Simulation summary

Crystal, Space group, System, Theory, V/N [A^3/atom], expt.
BaAg2SiTe3Se, Cm, -, DFT (PBEsol), 29.3, -
CaPt3In6, P21/m, -, r2SCAN meta-GGA, 21.9, -
anatase HfO2, I41/amd, -, r2SCAN+U, 14.0, HfO2 (P21/c): volume = 11.53 Å³/atom (diffraction)
Mo2Ru2CoIrSi6, Fmm2, -, HISS, 14.8, -
Sr4CuAuAs2, I4mm, -, DFT (PBEsol), 26.6, -
LaNi2Rh3, P6/mmm, -, r2SCAN meta-GGA, 16.0, -
Nb5Al2C2N, R-3m, -, r2SCAN meta-GGA, 13.7, -
K4HCl2F, P2/m, -, r2SCAN+rVV10, 24.9, -
beta-MoGe2, I4/mmm, -, r2SCAN meta-GGA, 15.0, MoGe2 (Pnma): volume = 15.65 Å³/atom (diffraction)
HfTa, Pm-3m, "biaxial ε∥ = -0.75%, (001) plane", r2SCAN-L, 20.1, -
MgZr2C, R-3m, -, r2SCAN meta-GGA, 18.9, -
MgTc, Pm-3m, -, DFT-LDA, 15.0, -
AuMgCu2, P4/mmm, -, HISS, 14.8, -
DyLu2Co9, R-3m, -, DFT (PBEsol), 13.5, -
Sc6O, P-31m, -4.5% uniaxial strain parallel to [0001], SevenNet-l3i5 (machine-learned potential), 19.9, -
RuCu8, I4/mmm, -, HSE06 hybrid DFT, 12.2, -
Sc6AgAl5, Cmmm, -, r2SCAN meta-GGA, 19.5, -
Ir3NiSi2, Ibam, -, DFT (PBEsol), 14.1, -
Mo2Sb3, C2/m, -, r2SCAN meta-GGA, 21.2, -
Ti3TaAl2N2, P-6m2, -, PET-OMat-S (machine-learned potential), 13.5, -
KFeAlF6, C2/c, -, r2SCAN+U, 14.8, -
C18H4Cl4As4S4, P-1, -, HSE06+D3, 16.8, -
AgGeSeS2, C2/m, -, r2SCAN+rVV10, 23.1, -
Cu2P, Fm-3m, -, DFT (PBEsol), 13.4, -